What is the electron affinity of Al? It is 42 kJ/mol.

The electron affinity of the Te atom is 190 kJ/mol.

The electron affinity of the Bi atom is 91 kJ/mol.

The measured electron affinity of Pb is 34 kJ/mol.

S's electron affinity is 200 kJ/mol.

The electron affinity of Be is not positive, as its atom forms no stable anion.